Crystal; Space group; System; Functional; Remark; Result; experimental value
LiCaMgSiN3; C2/m, #12; -; G0W0 with the Bethe-Salpeter equation (from r2SCAN); estimated for the indirect exciton, with the direct one at 4.71 eV; calculated E_g^opt (G0W0+BSE) 4.21 eV; LiCaMgSiN3 (C2/m): band gap = 4.6 eV (powder, doped, UV/vis reflectance edge)
Pd2AgSn intermetallic; Fm-3m, #225; nickel incorporated on the palladium sublattice (Ni_Pd), doped with 25% nickel; MS-PBEl; -; electronic density of states near the Fermi level (within about 0.4 eV) 0.457 states/eV per atom; -
ScBi2SbSe6; Cm, #8; freestanding sheet, 1-layer; r2SCAN+D3(BJ); -; energy of cleavage 0.32 J/m²; -
rubidium copper sulfide RbCuS; I4/mmm, #139; starting from the I-4m2 structure; r2SCAN+D4; -; atomic volume 32.2 Å^3/atom; -
NbS on GaAs(001); -; -; r2SCAN with HSE06 band edges; this method failed its lab check; "φ_Bn 0.60 eV; φ_Bp 0.62 eV"; -
HfTi2Ge; Cmcm; -; r²SCAN; -; "slope of ln(magnetic moment) vs. ln(volume) 2.00; bulk modulus (K) 129 GPa"; -
RbCuZrSe2S; Cmcm, #63; -; r²SCAN; -; "VBM-referenced center of mass of the occupied Se 4p partial DOS -2.92 eV; S 3p orbital occupancy per atom 4.9; VBM-referenced center of mass of the occupied S 3p partial DOS -3.67 eV"; -
cubic CsCdCl3; Pm-3m, #221; ε_biax = +4.5% in the (001) plane; r²SCAN; -; lowest zone-centre optic mode frequency (negative when imaginary) 28.59 1/cm; -
FeVO3; R-3; start: HSE06; G₀W₀@HSE06; -; "QP energy gap E_g from HSE06-based G0W0 1.64 eV; minimum direct quasiparticle gap within a single spin channel (G_0W_0, HSE06 starting point) 1.81 eV; energy separation between spin-up and spin-down conduction band minima from one-shot GW on HSE06 1.91 eV; VBM spin splitting (G0W0, HSE06 starting point) 2.01 eV"; -
barium silver titanium sulfide BaAg2TiS4; I222, #23; -; HSE06 with spin–orbit coupling; -; S (undoped, 900 K) 496 uV/K; -
Ni2Pt2Cu intermetallic; Immm, #71; -; r²SCAN; -; "EFG tensor eigenvalue V_zz for Ni 2.84 ×10²¹ V/m²; magnitude of C_Q(Ni) 11.1 MHz; max. NQR freq. (Ni) 5.56 MHz; EFG tensor eigenvalue V_zz for Cu -0.80 ×10²¹ V/m²; copper electric field gradient (EFG) asymmetry parameter 0.41"; -
calcium lanthanum indium telluride Ca2LaInTe4; P2/m, #10; -; r2SCAN+rVV10; -; calculated SOC-corrected band gap 0.00 eV; -